First-principles data

Q: What does GGA-PBEsol give for rhombohedral Ba2PdCuAl6 [R-3m, #166] (remark: without LO-TO splitting)?
A: The highest Γ-point phonon frequency is 443 cm^-1.

Q: What does r²SCAN give for monoclinic Ag2CO3 (remark: without LO-TO splitting)?
A: The highest Γ-point phonon frequency is 1514 cm^-1.

Task: estimate the GGA-PBEsol result for tetragonal V3Nb2Al [P4/mmm, #123] (remark: without LO-TO splitting).
Answer: highest Γ-point phonon frequency 339 cm^-1

Q: What does HSE give for ScSbS [P4/nmm] (remark: without LO-TO splitting)?
A: The highest Γ-point phonon frequency is 305 cm^-1.

Task: estimate the GGA-PBEsol result for rhombohedral InGa4N5 [R3m, #160] (remark: without LO-TO splitting).
Answer: highest Γ-point phonon frequency 717 cm^-1

Task: estimate the PET-OMat-S (machine-learned potential) result for trigonal PdAuIn2 [P-3m1, #164] (remark: without LO-TO splitting).
Answer: highest Γ-point phonon frequency 167 cm^-1

Task: estimate the r²SCAN result for hexagonal KCaAt3 [P63/mmc, #194] (remark: without LO-TO splitting).
Answer: highest Γ-point phonon frequency 227 cm^-1

Measurements on Bi2Te3 (R-3m) find a highest zone-centre phonon of 132.1 cm⁻¹ (Raman).
Task: estimate the rev-vdW-DF2 result for rhombohedral Bi2Te3 [R-3m] (remark: without LO-TO splitting).
Answer: highest Γ-point phonon frequency 138 cm^-1

Task: estimate the r²SCAN result for NaK2I3 [P-3m1] (remark: without LO-TO splitting).
Answer: highest Γ-point phonon frequency 149 cm^-1

Q: What does r2SCAN+rVV10 give for monoclinic Rb4As2S5 [Cm, #8] (remark: has imaginary modes; without LO-TO splitting)?
A: The highest Γ-point phonon frequency is 399 cm^-1.

Task: estimate the r²SCAN result for rhombohedral Pd3Tl2S2 [R-3m, #166] (remark: without LO-TO splitting).
Answer: highest Γ-point phonon frequency 342 cm^-1

Q: What does r²SCAN give for orthorhombic CuScZrSe4 [Imma, #74] (remark: without LO-TO splitting)?
A: The highest Γ-point phonon frequency is 287 cm^-1.

Task: estimate the PET-OMat-S (machine-learned potential) result for tetragonal TaCo4Ge6 [I-42m, #121] (remark: without LO-TO splitting).
Answer: highest Γ-point phonon frequency 339 cm^-1

Q: What does r²SCAN give for tetragonal Fe6GeSi [P4/mmm, #123] (remark: without LO-TO splitting)?
A: The highest Γ-point phonon frequency is 339 cm^-1.

Task: estimate the GGA-PBEsol result for tetragonal MgScZnPt [P4mm, #99] (remark: without LO-TO splitting).
Answer: highest Γ-point phonon frequency 282 cm^-1

In experiments on NaNO2 (Imm2), the highest zone-centre phonon is 1320 cm⁻¹ (ferroelectric, 298 K, nu1 internal mode, A1; only TO frequencies listed).
Task: estimate the vdW-DF3-opt2 result for ferroelectric NaNO2 (remark: without LO-TO splitting).
Answer: highest Γ-point phonon frequency 1312 cm^-1

Q: What does rigid-ion Morse (force field) give for BaSr3O4 [Pm-3m] (remark: without LO-TO splitting)?
A: The highest Γ-point phonon frequency is 443 cm^-1.

Task: estimate the r2SCAN+rVV10 result for Li2UBr6 [P-31c] (remark: without LO-TO splitting).
Answer: highest Γ-point phonon frequency 278 cm^-1

Task: estimate the GGA-PBEsol result for CuSiP2 [I-42d] (remark: without LO-TO splitting).
Answer: highest Γ-point phonon frequency 459 cm^-1

Q: What does r²SCAN give for cubic Hg3(PO4)Cl [P213, #198] (remark: has imaginary modes; without LO-TO splitting)?
A: The highest Γ-point phonon frequency is 1039 cm^-1.

Q: What does PBEsol+D3(BJ) give for pyrite-type MgO2 (-1.5% biaxial strain in (001), no Poisson relaxation) (remark: without LO-TO splitting)?
A: The highest Γ-point phonon frequency is 931 cm^-1.

Q: What does GGA-PBEsol give for monoclinic CdPb3Se2STe [Cm, #8] (remark: without LO-TO splitting)?
A: The highest Γ-point phonon frequency is 271 cm^-1.

Task: estimate the PET-OMat-S (machine-learned potential) result for cubic Rh2CuSn [Fm-3m, #225] (same cell size and shape as Rh2CuGe) (remark: without LO-TO splitting).
Answer: highest Γ-point phonon frequency 254 cm^-1

Q: What does PET-MAD-S 1.6 (machine-learned potential) give for hexagonal CdCu6Si [P-6m2, #187] (remark: without LO-TO splitting)?
A: The highest Γ-point phonon frequency is 252 cm^-1.